crystal; symmetry; system; method; remark; result; observed
BaMgAsF(100); P4/nmm, No. 129; 13.1 Å thick layer; LDA; -; surface electron affinity 2.65 eV; -
Hf₃RuAl₃Ge₂; P6̄2m, No. 189; -; r²SCAN; -; "plasma frequency 3.09 eV; rms Fermi velocity 3.54 ×10⁵ m/s; resistivity times mean free path 21.5 ×10⁻¹⁶ Ω m²; lowest plasma frequency 3.03 eV; highest plasma frequency 3.12 eV; resistivity times mean free path along best axis 17.2 ×10⁻¹⁶ Ω m²"; -
orthorhombic SrGe₂; -; -; r²SCAN+rVV10; -; volume 26.6 Å³/atom; SrGe2 (P-3m1): volume = 25.11 Å³/atom (diffraction)
Ca₃Pt₄Ge₄; Immm, No. 71; -; the RPA on formation and cohesion (on r²SCAN's orbitals); -; "formation energy by the RPA -0.75 eV per atom; cohesive energy by the RPA 4.61 eV per atom"; -
Tl₂RhF₈; C2/m, No. 12; -; r²SCAN; -; energy of formation -1.88 eV/atom; -
MgHgS2; I-42d; -; r²SCAN; signs depend on the cell's orientation; second-harmonic coefficient (d14) 20.6 pm/V; -
Rb2Ca2AsP; P4mm; -; r²SCAN+rVV10; -; "electrons per atom (filled shells, Rb 4p) 6.0; band centre from the valence band top (filled shells, Rb 4p) -11.60 eV; electrons per atom (filled shells, As 4s) 1.8; band centre from the valence band top (filled shells, As 4s) -8.62 eV; electrons per atom (filled shells, As 4p) 4.9; band centre from the valence band top (filled shells, As 4p) -0.48 eV"; -
CaInSb; P6₃/mmc, No. 194; at p = 2 GPa; r²SCAN; -; density of states within about 0.2 eV of the Fermi level 0.459 states/eV per atom; -
BaGa₃Si; I4mm, No. 107; -; PET-MAD-S 1.6 (machine-learned potential); -; volume 21.8 Å³/atom; -
Mn₃CoFe₆Ni₆; I4mm, No. 107; uniaxial strain ∥ [001]: +1.5%; MACE-MPA-0 (machine-learned potential); -; volume 11.7 Å³/atom; -
C12H12Br4CuN2; P-1; -; r²SCAN+rVV10; -; "electron mass (at 3° from a) 15 m_e; electron mass (at 7° from the normal to the ab plane) 34 m_e"; -
Ba2SnTe3; P-3m1; (11-20) surface, 9.5 Å film; MACE-MPA-0 (machine-learned potential); -; surface energy 0.34 J/m2; -
CsNa₃(NO₃)₄; R32, No. 155; -; r²SCAN; -; "energy above hull 35 meV/atom; cohesive energy 3.84 eV/atom; density 2.56 g/cm³"; -
Ca₂Cu₃ZnGa₄; P4̄m2, No. 115; Sn atom occupying a Ga lattice site (site 3 of 3), 1 in every 16 substituted; optB88-vdW; -; density of states within about 0.4 eV of the Fermi level 0.409 states/eV per atom; -
amorphous AlON (44.3 at.% Al, 34 at.% O and 21.7 at.% N); -; -; r²SCAN+rVV10; a learned potential made the glass; "harmonic heat capacity (100 K) 0.204 J/(g K); harmonic heat capacity (150 K) 0.376 J/(g K); harmonic heat capacity (200 K) 0.533 J/(g K); harmonic heat capacity (250 K) 0.665 J/(g K); harmonic heat capacity (300 K) 0.771 J/(g K); harmonic heat capacity (400 K) 0.918 J/(g K)"; -
Cu₂MnAlSe₄; I4̄2m, No. 121; -; HSE; -; theoretical gap of one spin 3.03 eV; -